Simulation summary

Formula & Space group & System & measured & Theory & Remark & Result \\
\hline
trigonal ordered HgS$_{0.75}$Se$_{0.25}$ & P3m1 & - & - & PBEsol & - & calculated energy band gap 0.0 eV \\
LiFe2I6 & C2/c & - & - & r2SCAN+U+rVV10 & - & paramagnetic Curie–Weiss temperature 510 K \\
Sb4Te3 & R-3m & - & - & optB86b-vdW & - & formation energy from the elements -0.1 eV per atom \\
rhombohedral CrZrCN & R3m & - & - & LDA & not the ground state; doubtful: it includes the strain energy of another functional's geometry & formation energy from the elements -0.9 eV per atom \\
cotunnite-type CaF$_{2}$(011) & - & F-terminated, with F and Ca beneath, from the bulk band edges & CaF2 (Fm-3m): surface ionisation energy 11.96 eV (printed as work function, counted from valence band top) & HSE06 & - & E$_{vac}$ − E$_{VBM}$ 9.8 eV \\
orthorhombic LaRhSe$_{3}$ & Pnma & - & - & r2SCAN shifted to the HSE06 gap & - & n$_{a}$(589 nm) 3.81; RI at 589 nm (along b) 3.68; refractive index n$_{c}$ at 589 nm 3.42 \\
Ag3Cr(PO4)2 & C2/m & - & - & r2SCAN+U & - & Ag 4d electron count per atom (filled states) 9.9; band center ε_4d − E$_{VBM}$ of occupied Ag states -1.86 eV; Cr 3d electron count per atom (filled states) 4.0; band center ε_3d − E$_{VBM}$ of occupied Cr states -2.48 eV; P 3p electron count per atom (filled states) 1.1; band center ε_3p − E$_{VBM}$ of occupied P states -6.13 eV \\
triclinic Te$_{3}$SeO$_{8}$(001) & P-1 & O-terminated, with Se beneath & - & r2SCAN+rVV10 & - & cleavage energy E$_{cl}$ 27.9 meV/Å²; azimuthally averaged tensile surface stress -0.1 N/m \\
orthorhombic Sr$_{3}$In$_{7}$Ga$_{2}$ & Cmmm & - & - & r2SCAN & - & bandwidth of hyperbolic dispersion 0.00 eV; average interband ε₂ between 800 and 2500 nm 38 \\
cubic Rb$_{2}$HgNiF$_{6}$ & Fm-3m & - & - & r2SCAN+U & - & electron density-of-states effective mass 0.54 mₑ; effective density of states at the conduction band edge at 300 K 9.9e+18 cm⁻³; energy separation to the next conduction band of the same spin 0.94 eV; hole effective mass m$_{h}$* 0.99 mₑ; m$_{h}$* (DOS) 2.2 mₑ; valence-band effective DOS at 300 K 8.2e+19 cm⁻³ \\
trigonal CsIn$_{3}$Br$_{8}$ & P-3m1 & - & - & r2SCAN+rVV10 shifted to the HSE06 gap & - & ordinary index n$_{o}$ at 589 nm (E ⊥ c) 1.83; refractive index n$_{c}$ at 589 nm 1.94 \\
monoclinic MgV$_{2}$O$_{6}$ & C2/m & under biaxial strain of -1.6% in the (010) plane & - & PBEsol & - & wavenumber of the lowest-lying optical phonon at the Brillouin zone centre (negative if imaginary) 103.2 cm^-1 \\
cubic Mn$_{3}$Co & Pm-3m & - & - & GAM & doubtful: a missing or small moment may come from starting with too little spin, or none & mean atomic volume 10 Å³ per atom \\
orthorhombic CdIr$_{3}$ & Imm2 & - & - & PBEsol & - & mean atomic volume 15 Å³ per atom \\
tetragonal In$_{4}$Bi$_{3}$Sb & P4mm & - & - & r2SCAN+rVV10 & - & shear elastic modulus 17 GPa; elastic modulus 44 GPa \\
hexagonal BaSn$_{5}$ & P6/mmm & - & a = 5.368, c = 7.097 Å (hexagonal, AlB2-derived variant, 300 K, powder x-ray diffraction with Si internal standard) & BLYP & - & unit cell dimension a 5.603 Å; cell parameter along the c axis 7.456 Å \\
tetragonal TiIrPtGa & I-4m2 & - & - & r2SCAN & - & Ga 4s electron count per atom (filled states) 1.2; occupied Ga 4s band center relative to the Fermi level -8.04 eV; Ga 4p electron count per atom (filled states) 2.5; occupied Ga 4p band center relative to the Fermi level -4.56 eV \\
monoclinic GeTa$_{2}$O$_{6}$ & Cc & O monovacancy, 4a site at x = 0.42, y = 0.42, z = 0.08, growth conditions giving the lowest defect formation energy & - & r2SCAN with HSE06 band edges & - & ΔE$_{f}$(q = +2) with the Fermi energy at the VBM -1.42 eV; ΔE$_{f}$(q = +1) with the Fermi energy at the VBM 0.68 eV; ΔE$_{f}$(q = 0) with the Fermi energy at the VBM 2.91 eV \\
monoclinic Ca$_{3}$YZr$_{2}$N$_{6}$ & C2/m & - & - & r2SCAN & - & K$_{0}$ 156 GPa \\
orthorhombic KNa$_{2}$NpO$_{5}$ & Immm & - & - & r2SCAN & - & energy offset between the first and second valence bands 0.10 eV \\
Ba6Te3Se2S & C2/m & - & - & r2SCAN+rVV10 and r2SCAN & - & hole Fröhlich coupling constant 2.34; hole polaron stabilization energy 51 meV; m$_{pol}$ (holes) 1.1 mₑ; effective LO phonon energy ħω_LO 21 meV \\
orthorhombic AgNbO$_{3}$ & Cmcm & - & - & a search for hops corrected in HSE06 (with a learned potential, which alone relaxed some or all structures) & here with no correction for the supercell's size & E$_{m}$(V_O) for 3D percolation (HSE06) 0.32 eV \\
orthorhombic HfPtSi & Pnma & - & - & r2SCAN & metallic, and in good metals electrons carry most of the heat & Pugh's ductility index (B/G) 1.86; longitudinal sound velocity v$_{L}$ 5.04 km/s; transverse wave speed c$_{T}$ 2.82 km/s; mean acoustic wave velocity 3.14 km/s; Debye temperature T$_{D}$ 371 K; theoretical minimum κ$_{L}$ 0.94 W m⁻¹ K⁻¹ \\
orthorhombic BaCu$_{2}$HfSe$_{4}$ & I222 & - & - & r2SCAN+rVV10 & - & calculated direct gap E$_{g}$,dir with spin-orbit coupling included 1.50 eV \\